r²SCAN gives the point defect Ag_Ta (3-fold site) in TaN (P6̄2m, no. 189) (16.7% Ag-doped) a lattice constant a of 5.277 Å, a lattice constant c of 2.884 Å, a mean distance from the doped site to its 3 nearest neighbours of 2.242 Å and a change in volume per atom of 2.035 %.
r²SCAN gives ZrVCo (Imma) a density of 7.465 g/cm³, a mean distance to the nearest neighbour of 2.618 Å, a lattice constant a of 4.886 Å, a lattice constant b of 5.196 Å, a lattice constant c of 7.048 Å and a mean distance from V to its 15 nearest neighbours of 3.037 Å.
HSE gives monoclinic GeO2 (P21/c) a calculated least direct gap of 4.07 eV and a calculated band gap with spin-orbit coupling of 4.07 eV. In experiments on GeO2 (rutile, P42/mnm), the optical gap is 5.35 eV (direct-allowed transition) and the band gap is 4.68 eV (10 K, optical absorption).
r2SCAN+D3(BJ)+SOC gives the point defect As_Sb in A15 V₃Sb (1 of 8 replaced) a density of states within about 0.4 eV of the Fermi level of 0.679 states/eV per atom.
r²SCAN predicts that Ce₂MgPd₃Si₄ (P4̄m2, no. 115) has a nearest neighbours (Pd–Si) of 2.43 Å, a nearest neighbours (Mg–Si) of 2.62 Å and a nearest neighbours (Ce–Si) of 3.19 Å.
r²SCAN gives GdRh₃Si₂ (P6/mmm, no. 191) a shear modulus of 108 GPa, a Young's modulus of 272 GPa, a Poisson ratio of 0.26, a density of 9.04 g/cm³, a hydrostatic bulk modulus of 187 GPa and a universal anisotropy index of 0.07.
r2SCAN+rVV10 gives amorphous Al₀.₆₅Pb₀.₂₅Si₀.₁O₁.₄₂ (remark: a learned potential made the glass) a harmonic heat capacity (100 K) of 0.177 J/(g K), a harmonic heat capacity (150 K) of 0.262 J/(g K), a harmonic heat capacity (200 K) of 0.333 J/(g K), a harmonic heat capacity (250 K) of 0.391 J/(g K), a harmonic heat capacity (300 K) of 0.437 J/(g K) and a harmonic heat capacity (400 K) of 0.501 J/(g K).
r2SCAN+D3(BJ)-ATM predicts that Zn₂GeTe₄ (I4̄2m, no. 121) (uniaxially strained by +1.5% along [100], zero transverse strain) has a calculated band gap of 1.0 eV.
HSE gives the Hᵢ–Be_Al pair in zinc blende AlAs (F4̄3m, no. 216) (remark: shallow levels aren't counted) a highest stable charge of 0 e.
r2SCAN+rVV10 gives the point defect V_Sb× in Ba₅Sb₄ (Cmce, no. 64) (8f site at (0, 0.11, 0.61), Sb-rich conditions) a formation energy of 2.2 eV.
r2SCAN+rVV10 predicts that R3m Sb2TeSe2(0001) on P63mc CdS(0001)A has a work of separation of 0.37 J/m² and a shortest distance across of 3.20 Å.
r2SCAN with HSE06 band edges predicts that the point defect Al_Ga in Ga₃O₃(PO₄) (R3m, no. 160) (growth conditions most conducive to defect formation) has a formation energy with Fermi level at valence band top (charge +2) of -0.10 eV.
r²SCAN gives Ba₃Pd₄Si₄ (Immm, no. 71) a unscreened plasma energy of free electrons of 3.36 eV, a least unscreened plasma energy over polarisations of 2.50 eV, a lowest plasmon of 11.94 eV, a plasmonic quality −ε1/ε2 at 633 nm of 0.53, a sunlight absorbed by an opaque piece of 44 % and a daylight through a 10 nm film of 47 %.
r2SCAN+rVV10 shifted to the HSE06 gap gives MnGa₂Se₄ (P4̄2m, no. 111) a calculated onset above band gap of 0.17 eV, an onset of direct absorption at 10 per μm of 3.32 eV, a direct absorption at 589 nm of 1.3 per μm and an efficiency of an ideal solar cell 0.5 μm thick by direct absorption of 19.5 %.
r²SCAN gives FeHf₂ZrN₅ (C2/m, no. 12) a calculated band gap of 0.6 eV.
r2SCAN+U gives CuSe₃O₉ (Cc, no. 9) a Curie temperature of 2.0 K, a mean field temperature of 3.5 K, a Curie Weiss temperature of 3.5 K, a magnon bandwidth of 3.6 meV, a spin wave stiffness of 6.7 meV Å² and an exchange stiffness of 0.01 pJ/m.
GGA-PBEsol predicts that LaPtAl3 (I4mm) (on the lattice of SrPtAl3) has a resistivity at 300 K of 29 μΩ cm.
r²SCAN predicts that Zr₅Ga₃O (P6₃/mcm, no. 193) has a bulk modulus of 136 GPa.
r2SCAN+rVV10 gives Cs₂CdZrS₄ (Fddd, no. 70) an electron mass (along a) of 0.36 m_e, an electron mass (along b) of 0.47 m_e and an electron mass (along c) of 0.67 m_e.
r2SCAN+SOC gives Tl₃TaSeS₃ (R3m, no. 160) a valence spin splitting of 0.00 meV, a valence spin splitting coefficient α of 0.18 eV Å, a conduction spin splitting of 35 meV and a conduction spin splitting coefficient α of 0.36 eV Å.
GGA-PBEsol gives BaTaBiO₆ (P312, no. 149) an elastic constant C13 of 45.61 GPa, an elastic constant C33 of 80.50 GPa, an elastic constant C44 of 28.93 GPa, a Poisson's ratio (Hill average) of 0.325, a longitudinal speed of sound in a polycrystal of 4.199 km/s and a transverse speed of sound in a polycrystal of 2.140 km/s.
r²SCAN gives Sc₂Mo (P4/nmm, no. 129) an electrons outside the atoms per formula unit of 0.32.
r²SCAN predicts that Sc₆OsO₁₂ (R3̄, no. 148) has a magnetic moment of 0.0 μB/atom.
r2SCAN+SOC gives holes in AgSbS (Pnma, no. 62) (remark: The undoped crystal's own electrons and holes change the coefficient by 10 μV/K or more up to 10¹⁸ per cm³ at 300 K, up to 10¹⁹ at 600 K and up to 10²⁰ at 900 K, and the second set's often at heavier doping and lower temperature too. Those values, of which some even have their sign reversed, hang on the gap, and on giving electrons and holes the same relaxation time. r2SCAN usually makes a gap too narrow) a Seebeck coefficient at 900 K (doping 1e+18 per cm³) of -58 μV/K, a Seebeck coefficient at 900 K (doping 1e+20 per cm³) of 200 μV/K and a Seebeck coefficient at 900 K (doping 1e+21 per cm³) of 111 μV/K.
r²SCAN gives YAgAl2 (R-3m) a volume of 19 Å³/atom.
r2SCAN+U gives AgCuF₃ (P1̄, no. 2) a formation energy of -1.6 eV/atom.
r2SCAN+rVV10 predicts that amorphous In74Sn26 oxide (remark: a learned potential made the glass) has a density of 6.80 g/cm³.
r²SCAN predicts that TiCuSn (P6₃mc, no. 186) has a thermal expansion at 300 K (a) of 17.1 ppm/K, a thermal expansion at 300 K (b) of 17.1 ppm/K and a thermal expansion at 300 K (c) of -9.8 ppm/K.
r2SCAN+U predicts that CaMnF₄ (C2/c, no. 15) has a formation energy of -3.6 eV/atom.
r2SCAN with HSE06 band edges gives the point defect Cl_O in Bi₂(SeO₃)₂(SeO₄) (C2/c, no. 15) (on the 8f position with (x, y, z) = (0.21, 0.4, 0.02)) a transition level above valence band (+1/0) of 2.48 eV, a transition level below conduction band (+1/0) of 2.51 eV, a transition level above valence band (0/-1) of 3.19 eV and a transition level below conduction band (0/-1) of 1.80 eV.
r²SCAN gives the (10-1) surface of LiLa2SbO6 (P21/c) (ending in O over O) a calculated gap at face of 3.84 eV.
r2SCAN+rVV10 with HSE06 band edges gives interstitial Cu in Bi2S6O21 (P-1) (remark: further charges may be stable) a unpaired electrons (charge +3) of 0.00, a unpaired electrons (charge +2) of 1, a unpaired electrons (charge +1) of 0.00 and a unpaired electrons (charge -1) of 0.00.